First-principles data

| Compound | Space group | System | measured | Theory | Calculated VBM–CBM gap [eV] |
|---|---|---|---|---|---|
| Ti2MnRu3 | P4/mmm, No. 123 | - | - | WC | 0.00 |
| C13H11ClN2OPt | P-1, No. 2 | - | - | DFT-HSE06 | 1.66 |
| InSn2SbSe5 | Cmc21 | - | - | DFT-HSE06 | 1.19 |
| NaReO4 | I41/a, No. 88 | - | - | DFT-HSE06 | 5.05 |
| ordered Ba1.5Ca1.5SbN | P63/mmc, No. 194 | - | - | r2SCAN+rVV10 | 1.03 |
| YBiO3 | R-3 | - | YBiO3 (defective fluorite-type cubic, Fm-3m): smallest direct gap 3.6 eV (film, spectroscopic ellipsometry and optical transmission) | DFT-HSE06 | 4.55 |
| GaBPSb | I212121, No. 24 | - | - | DFT-r2SCAN | 0.36 |
| ordered InAl0.5Ga0.5Se3 | R3m, No. 160 | +1.5% uniaxial strain along [11-20] | - | MS1 | 0.88 |
| Cs2PbCdF6 | Fm-3m, No. 225 | - | - | DFT-HSE06 | 5.22 |
| Hf2Rh2Cu2InAl | P-4m2 | - | - | DFT-r2SCAN | 0.00 |
| Sb2O5 | C2/c | - | Sb2O5 (phase not stated): band gap 3.0 eV (anodic passive film on the metal) | DFT-HSE06 | 2.33 |
| Mn6Ti5Ge7O30 | P-1, No. 2 | - | - | r2SCAN+U | 2.64 |
| CaZn4Se4Te | Imm2, No. 44 | - | - | DSH+SOC | 2.29 |
| MgPdF6 | R-3, No. 148 | - | - | DD-RSH-CAM with spin-orbit coupling | 7.82 |
| IBrCl5 | C2, No. 5 | - | - | r2SCAN+rVV10 | 1.11 |
| PdTl2F6 | P-3m1 | - | - | HISS | 4.17 |